Calculated properties

PET-OMat-S+D3(BJ) (machine-learned potential) gives Cu$_2$ZnSiSe$_2$Te$_2$ (space group No. 42) a lowest optical phonon at the zone centre (negative if imaginary) of 44.48 cm⁻¹.

r2SCAN gives the (001) surface of TiAg$_2$Au (space group No. 10) a work function of 4.30 eV.

r2SCAN gives Sc$_3$AgGa$_5$ (space group No. 189) a plasma energy of 3.1 eV, a root mean square Fermi speed of 0.34 ×10⁶ m/s, a coupling weighted logarithmic mean phonon energy of 14 meV, a coupling weighted root mean square phonon energy of 18 meV, a lambda times mean square phonon energy of 260 meV² and a phonon energy below which half of lambda lies of 14 meV.

r2SCAN predicts that Ag$_2$GeO$_3$ (space group No. 19) has an electrons per atom (filled shells, O 2p) of 5.0 and a band centre from the valence band top (filled shells, O 2p) of -4.02 eV.

r2SCAN predicts that the Pd$_2$Si/F-terminated diamond(111) interface has an interface energy of -4.36 J/m².

PBEsol predicts that WNbGe$_2$Si$_2$ (space group No. 8) has a calculated band gap of 0.00 eV.

r2SCAN gives Ba$_4$Ti$_3$O$_{10}$ (space group No. 42) an electrons per atom (filled shells, Ba 5p) of 5.9, a band centre from the valence band top (filled shells, Ba 5p) of -10.34 eV, an electrons per atom (filled shells, Ti 3d) of 2.0, a band centre from the valence band top (filled shells, Ti 3d) of -2.78 eV, an electrons per atom (filled shells, O 2p) of 5.1 and a band centre from the valence band top (filled shells, O 2p) of -1.86 eV.

r2SCAN gives the (001) surface of Ca$_2$BCN (space group No. 63) a surface energy of 0.81 J/m².

HSE06 predicts that HgHfSe$_2$ (space group No. 166) has a calculated band gap of 0.79 eV.

r²SCAN+U gives BaCrP$_2$O$_7$ (space group No. 2) a largest atomic moment of 3.09 μB, a magnetisation of 0.00 T and a lead of parallel spins over the best other order of -4 meV per magnetic atom.

Experimentally, ScAu (Pm-3m) has a volume of 19.14 Å³/atom (diffraction). PET-MAD (a learned potential that was trained on r²SCAN), at its own relaxed structure and not DFT's gives ScAu (space group No. 221) a volume of 19.6 Å³ per atom.

r2SCAN predicts that Ba$_4$In$_6$O$_{13}$ (space group No. 45) (remark: signs depend on the cell's orientation) has a piezoelectric strain coefficient (d15) of 1.2 pC/N, a piezoelectric strain coefficient (d24) of -8.2 pC/N, a piezoelectric strain coefficient (d31) of 1.6 pC/N, a piezoelectric strain coefficient (d32) of -4.8 pC/N and a piezoelectric strain coefficient (d33) of 3.1 pC/N.

r2SCAN gives Sr2CuGe (space group P21/m) a magnetisation of 0.035 T and a spin polarisation at Fermi level of -4 %.

r²SCAN+rVV10 with HSE06 band edges predicts that MgTi$_2$O$_5$(110) [Cmcm] covered by TlAlF$_4$(001) [P4/mmm] has a valence offset (film less substrate) of 0.489 eV and a conduction offset (film less substrate) of 1.30 eV.

r²SCAN+rVV10 predicts that K$_8$CaPo$_6$ (space group No. 121) has a volume of 39.3 Å³ per atom.

r2SCAN predicts that Cu$_2$Au$_8$Ge (space group No. 71) has a quadrupole coupling size (Ge) of 15.9 MHz and a highest NQR line (Ge) of 2.64 MHz.

r2SCAN gives LiAg$_2$PuO$_4$ (space group No. 10) a calculated least direct gap of 1.04 eV and a calculated band gap with spin-orbit coupling of 0.99 eV.

HSE06 gives MgZn2Ge3As6 (space group C2) a formation energy of -0.23 eV per atom.

r2SCAN predicts that Sc$_4$SiSb (space group No. 15) has a plasma frequency of 1.85 eV, a rms Fermi velocity of 1.98 ×10⁵ m/s, a resistivity times mean free path of 30.2 ×10⁻¹⁶ Ω m², a lowest plasma frequency of 1.39 eV, a highest plasma frequency of 2.19 eV and a resistivity times mean free path along best axis of 22.2 ×10⁻¹⁶ Ω m².

HSE06 predicts that MgIrF$_6$ (space group No. 148) has a sizes of the largest moments within atomic spheres (Ir) of 0.55 μB.

PBEsol predicts that Mg$_3$YLu$_2$Rh$_2$Au (space group No. 38) has a formation energy of -0.62 eV per atom.

r2SCAN gives HgGaAlGeAs$_4$ (space group No. 7) a shear modulus of 38 GPa and a Young's modulus of 97 GPa.

HSE06 predicts that Ra2NiNpO6 (space group Fm-3m) has a calculated least direct gap of 3.42 eV.

r2SCAN gives the O 1s level in Ruddlesden-Popper Ba$_2$ZrO$_4$ (space group No. 139) (reference: IrO2, in space group 136) a binding energy from the valence band top of 527.50 eV, a binding energy shift of -2.50 eV, an initial state part of the shift of -3.88 eV and a screening part of the shift of 1.38 eV.